formula & symmetry & system & expt. & theory & result \\
\hline
C8H7BrO2Ru & P-1 & - & volume = 12.71 Å³/atom (298 K, diffraction) & r²SCAN+rVV10 & cell volume per atom 12 Å3/atom \\
Co$_3$Cu$_4$Hf$_2$ & Fmmm & - & - & r2SCAN & absolute value of the nuclear quadrupole coupling constant of copper 17.0 MHz; max. NQR freq. (Cu) 9.35 MHz \\
GePuSr & P4/nmm & - & - & r2SCAN & plasma frequency 1.72 eV; √⟨v_F²⟩ 1.88 ×10⁵ m/s; resistivity–mean free path product (ρλ) 36.1 ×10⁻¹⁶ Ω m²; lowest plasma frequency ω$_p$ 1.01 eV; largest principal plasma frequency 1.98 eV; ρ$_{0λ}$ along the best axis 28.0 ×10⁻¹⁶ Ω m² \\
Ca2CoVO6 & P21/m & - & - & r2SCAN & Néel temperature 276 K; mean-field ordering temperature 572 K; T$_{CW}$ -516 K; total magnon bandwidth W$_{mag}$ 83 meV; largest spin-wave velocity 44 km s⁻¹; minimum spin-wave velocity 24 km s⁻¹ \\
AgLuSn & P6$_3$mc & - & - & r2SCAN & CIELAB lightness 80; redness (a*) -1; b* (CIELAB color) 8; chroma in the CIE L*a*b* colour space 8 \\
La4Cu6MnS10 & P-1 & - & - & r2SCAN & net magnetization 0.0 μB/atom \\
Al$_5$InPSb$_5$ & P3m1 & in the unit cell of InGa$_5$PSb$_5$ & - & r2SCAN & mean NN distance 2.602 angstrom; average of the 4 shortest interatomic distances from the Al site 2.625 angstrom \\
Pm-3m RbCaF3(110) on F-43m CdSe(110) & - & - & - & r²SCAN+rVV10 with HSE06 band edges & valence band lineup (RbCaF$_3$ measured from CdSe) -3.84 eV; conduction band lineup (RbCaF$_3$ measured from CdSe) 3.49 eV \\